First-principles data

When rubidium cobalt palladium chloride (Rb₂CoPdCl₆) (R-3m) is calculated with r2SCAN+U, the enthalpy of formation is -1.4 eV atom⁻¹.
We ran r2SCAN on Sr₂ZnGe₂Si (P6₃/mmc) and found that its spectral reflectance R(λ) at 450 nm is 46 %, its spectral reflectance R(λ) at 550 nm is 49 %, its spectral reflectance R(λ) at 633 nm is 51 % and its spectral reflectance R(λ) at 650 nm is 50 %.
We ran r2SCAN on Ba3SrCa (Cmcm) and found that its modulus of rigidity is 5.1 GPa, its elastic modulus is 13.0 GPa, its Poisson ratio (ν) is 0.28, its mass per unit volume is 3.05 g/cm³, its B is 9.7 GPa and its universal anisotropy factor A_U is 3.9.
When F at the S position in monoclinic sodium antimony disulfide is calculated with r2SCAN with HSE06 band edges (remark: further charges may be stable), the charge-state transition level (+1/−1) referenced to the VBM is 0.90 eV and the charge-state transition level (+1/−1) under the CBM is 0.68 eV.
When Hf₂SnS₃Te₃ (P3m1) is calculated with rVV10, the enthalpy of formation is -0.9 eV atom⁻¹.
We ran rVV10 on CrCl₃ (chromium(III) chloride) (C2/m) and found that its cell parameter a is 5.983 Å, its b lattice parameter is 10.352 Å, its lattice constant c is 6.066 Å and its unit cell parameter beta is 108.65 °. Experimentally, it has a = 5.967, b = 10.332, c = 6.131 Å (single crystal, 293 K, single-crystal X-ray diffraction, on the paper's own axes).
We ran r2SCAN on a neutral O-site vacancy in CaFe2O4-type strontium scandate (Wyckoff position 4c at (0.38, 0.25, 0.52), O-rich limit) and found that its unrelaxed defect formation energy is 7.16 eV and its Δμ_tot is 0.0 μB.
We ran r2SCAN on Ni5Ir (Amm2) and found that its net magnetic moment μ is 0.8 μB/atom.
We ran HSE06 on PtAu₈ intermetallic (I4/mmm) and found that its enthalpy of formation is 0.0 eV atom⁻¹.
When hole carriers in strontium yttrium gold selenide (SrYAuSe₃) (P2₁/m) is calculated with r2SCAN + spin-orbit coupling (remark: The undoped crystal's own electrons and holes change the coefficient by 10 μV/K or more up to 10¹⁹ per cm³ at 600 K and up to 10¹⁹ at 900 K, and the second set's often at heavier doping and lower temperature too. Those values, of which some even have their sign reversed, hang on the gap, and on giving electrons and holes the same relaxation time. r2SCAN usually makes a gap too narrow. HSE06 gives these bands a gap of 0.91 eV), the thermopower S with 1e+18 carriers/cm³ at 900 K is -94 uV/K, the thermopower S with 1e+19 carriers/cm³ at 900 K is 86 uV/K, the thermopower S with 1e+20 carriers/cm³ at 900 K is 230 uV/K and the thermopower S with 1e+21 carriers/cm³ at 900 K is 55 uV/K.
When the (1 0 0) facet of Ni₃B (trinickel boride) (Cmcm) (thickness t = 6.8 Å) is calculated with LDA, the vacuum work function is 5.0 eV.
When calcium tantalum oxide (Ca₃TaO₆) (C2/m) is calculated with r2SCAN (remark: has imaginary modes), the largest imaginary phonon frequency is -226 cm-1.
We ran r2SCAN+U on CaMn2O4 (Pbcm) (at 300 K) and found that its a-axis κ_ph within one 100 nm crystallite is 4.1 W m-1 K-1, its κ_L along b in a single 100 nm grain is 3.9 W m-1 K-1 and its lattice thermal conductivity along the c axis within a single 100 nm grain is 5.3 W m-1 K-1.
We ran B3PW91 on alpha-LiFeO2-type lithium indium oxide and found that its calculated lowest direct bandgap is 4.317 eV.
When C₂H₆ONCl (P2₁/m) is calculated with r2SCAN+rVV10, the elastic tensor component C44 is 6.8 GPa, the elastic tensor component C55 is 6.3 GPa, the elastic tensor component C66 is 2.1 GPa, the elastic tensor component C15 is 8.1 GPa, the elastic tensor component C25 is 1.0 GPa and the elastic tensor component C35 is 5.2 GPa.
When the (1 1 2) facet of barium silver fluoride (Ba₂AgF₈) (Immm) (outermost layer F, subsurface Ba, from the bulk band edges) is calculated with r2SCAN, the valence band maximum below the vacuum level is 7.7 eV.